Simulation summary

Compound  Symmetry  observed  Functional  Average volume per atom [A^3/atom]
FrKPo$_{4}$  P4/mmm  -  r2SCAN+rVV10  45
green phase Gd-211  -  volume = 14.16 Å³/atom (diffraction)  r2SCAN+rVV10  14
marcasite chromium diantimonide  -  volume = 22.59 Å³/atom (diffraction)  r2SCAN  23
Ca$_{2}$SeTe  R-3m  -  r2SCAN  29
V-Zn compound V$_{4}$Zn$_{5}$  I4/mmm  volume = 14.22 Å³/atom (diffraction)  r2SCAN  14
Na2BiMoF8  P2/m  -  r2SCAN+U  13
strontium monoaluminate  P2$_{1}$  volume = 13.71 Å³/atom (diffraction)  optB88-vdW  14
Cs$_{2}$Ag$_{2}$HgCl$_{6}$ (cesium silver mercury chloride)  R-3m  -  r2SCAN+rVV10  31
copper(II) metavanadate  P-1  -  r2SCAN+U+rVV10  13
Tl$_{3}$Ce$_{3}$SnS$_{8}$ (thallium cerium tin sulfide)  R-3m  -  r2SCAN+rVV10  29
Cr-Pd-Zn compound CrPd$_{6}$Zn$_{5}$  Cmmm  -  r2SCAN  14
K$_{2}$NaH$_{3}$ (potassium sodium hydride)  P-3m1  -  r2SCAN  19